Calculated properties

compound & symmetry & case & functional & remark & result & experiment \\
\hline
YAu$_2$Sn & Fm-3m & - & DFT-PBEsol & - & volume 20.8 Å³ per atom & - \\
K5(NO2)(OH)4 & P1 & - & HSE06+D3 & - & calculated E$_g$ 4.22 eV & - \\
KAlF$_4$ & Cmcm & - & r2SCAN+rVV10 & - & frequency of the lowest-lying optical mode 85 cm-1; max. Gamma-point phonon frequency (incl. LO/TO splitting) 794 cm-1; total hyperbolic bandwidth 371 cm-1 & - \\
CoMoO(PO4) & C2/c & transition: Néel & r2SCAN+U fit to orders, Monte Carlo & - & Néel temperature T$_N$ from a fit to the energies of magnetic orderings 134 K & - \\
spinel FeSc$_2$S$_4$ & - & - & DFT-PBE & - & net magnetic moment μ 0.00 μB/atom & - \\
Ba$_4$TeSe$_3$ & Pm-3m & - & PET-OMAD-S (machine-learned potential) & - & Hill-averaged shear modulus G$_H$ 19.09 GPa; polycrystalline Young's modulus (Hill) 48.62 GPa; maximum zone-centre phonon frequency ω$_{max}$ of the modelled cell 133.0 cm-1; alloy formation enthalpy from the Fm-3m parent compounds BaSe and BaTe 26.38 meV per atom; Poisson's ratio (Hill) 0.273; speed of sound (longitudinal, polycrystalline) 3.461 km/s & - \\
Zr3NbGa2 & P-3m1 & - & DFT-r2SCAN & - & volume 19.1 Å³ per atom & - \\
CsFe(SO4)2 & P-3 & - & r2SCAN+U & - & G 23 GPa; E-modulus 54 GPa & - \\
LiAl$_7$Si$_2$N$_{10}$ & P2$_1$ & - & DD-r2SCANH & - & calculated E$_g$ 6.42 eV & - \\
BaYCuTe$_3$ & Cmcm & - & r2SCAN+rVV10 & - & largest principal effective mass of holes 0.84 m_0; energy separation to the next band at the valence band maximum 0.07 eV; smallest vertical gap to the next band up among states near the conduction band edge 0.39 eV; minimum splitting between the top two valence bands near the VBM 0.01 eV; limited density-of-states mass m$_{de}$ for electrons 0.58 m_0 & - \\
Sr$_2$CuAsF$_2$ & P6$_3$/mmc & - & DFT-r2SCAN & - & formation energy per atom -2.54 eV atom⁻¹ & - \\
YGaN$_2$ & P3m1 & -1.5% biaxial strain in the (11-20) plane & DFT-PBEsol & - & speed of sound (longitudinal, polycrystalline) 5.855 km/s; shear sound speed (polycrystalline) 2.605 km/s; Debye temperature Θ$_D$ from the average sound velocity 359.6 K & - \\
HgIn$_2$Se$_2$ & R-3m & - & r2SCAN+rVV10 & - & net magnetic moment μ 0.00 μB/atom & - \\
TiSiC$_2$ & R3m & - & DFT-PBE & doubtful: it includes the strain energy of another functional's geometry & formation energy per atom -0.10 eV atom⁻¹ & - \\
Li$_4$(BH$_4$)Cl$_3$ & P31c & - & DFT-r2SCAN & - & largest shear piezoelectric strain constant 22.9 pC/N; highest piezoelectric coupling k² for thickness-shear vibration 8.6 % & - \\
La$_2$Rh$_3$Ga & R-3m & - & DFT-r2SCAN & - & formation energy per atom -0.86 eV atom⁻¹ & - \\
BaSe3 & P-421m & - & DFT-PBE & - & volume 29.2 Å³ per atom & volume = 28.15 Å³/atom (diffraction) \\
NbIBrCl₃ & P2₁ & - & r2SCAN+rVV10, an upper bound & - & polar well depth 67.9 meV per atom; polarisation switching energy barrier E$_b$ 67.9 meV per atom & - \\
Ti$_3$Fe$_2$Sb$_2$ & R3m & - & DFT-r2SCAN & - & volumetric mass density 7.32 g cm⁻³; cohesion energy 4.32 eV atom⁻¹; electronic DOS g(E$_F$) 0.29 per eV per atom & - \\
C & Fd-3m & -1.6% biaxial strain in the (001) plane & RPBE & - & calculated direct gap E$_g$,dir 5.447 eV & unstrained C (diamond, Fd-3m): smallest direct gap = 7.2 eV (298 K) \\
Fe$_4$OS$_3$ & P4mm & - & DFT-HSE06 & - & calculated smallest direct band-gap energy E$_g$,dir 1.89 eV & - \\
imiterite (Ag$_2$HgS$_2$) & P2$_1$/c & - & r2SCAN+D4 & - & volumetric mass density 7.83 g cm⁻³; ΔE vs. competing phases 0 meV per atom & density = 7.846 g/cm³ (imiterite, calculated from cell, X-ray) \\
TaNS & R-3m & - & DFT-r2SCAN & - & volume 16.1 Å³ per atom & - \\
zinc-blende ZnSe & F-43m & +2.4% biaxial strain in the (001) plane & PET-MAD-S 1.6 (machine-learned potential) & - & lowest optical-branch frequency at the BZ center (negative for an imaginary mode) 200.1 cm-1; Tr(κ$_L$)/3 at room temperature 18.54 W m-1 K-1; lattice thermal conductivity perpendicular to the c axis at room temperature 18.69 W m-1 K-1; phonon thermal conductivity along the c-axis at room temperature 18.24 W m-1 K-1; average lattice thermal conductivity of the isotopically pure crystal at room temperature 19.84 W m-1 K-1 & unstrained ZnSe (F-43m): thermal conductivity = 18 W/(m K) (polycrystal, CVD), thermal conductivity = 19 W/(m K) (300 K); unstrained ZnSe (cubic, F-43m): thermal conductivity = 18 W/(m K) (single crystal) \\
tetragonal LaC$_2$ & - & +1% uniaxial strain along [110] & RPBE & - & density of states within about 0.2 eV of the Fermi energy 0.345 states/eV per atom; mean Fermi velocity ⟨v$_F$⟩ 6.991 10⁵ m/s & - \\
GaAs doped to 10^19.08 cm⁻³ with beryllium, grown at 800 °C in 10^−1 bar of hydrogen with the anion chemical potential a fraction 0.37 of the way from the anion-poor to the anion-rich limit, and subsequently annealed at 475 °C & - & - & VASP (PBEsol with hybrid band edges) & - & log10 p (cm^-3) 19.08; acceptor transition level relative to the VBM 0.0202 eV; log10(compensating charge concentration [cm^-3]) 14.96; thermodynamic supersaturation -0.315 eV & - \\
GaBP$_2$ & R3m & +4.5% uniaxial strain along [11-20], other dimensions held & DFT-PBEsol & - & mean distance to the closest neighbouring atom 2.074 angstrom; shortest bond length from B to its first coordination sphere 1.963 angstrom; longest B–X distance (X = first-shell neighbor) 2.183 angstrom & - \\
RbIBr$_2$ & P2$_1$/m & - & r2SCAN+rVV10 & - & static dielectric constant 8.8 & - \\
WMoCuAl$_5$ & P4/mmm & - & EAM (force field) & - & bulk modulus B 91 GPa & - \\
Nd$_3$Co$_{11}$B$_4$ & P6/mmm & - & DFT-r2SCAN & - & formation energy per atom -0.19 eV atom⁻¹ & - \\
Na$_2$HfSe$_3$ & Fddd & - & DFT-HSE06 & - & calculated smallest direct band-gap energy E$_g$,dir 2.39 eV & - \\
alpha-LiAlO$_2$ & R-3m & at 1.5 GPa & HSE06@PBE & - & calculated direct gap E$_g$,dir 8.501 eV & - \\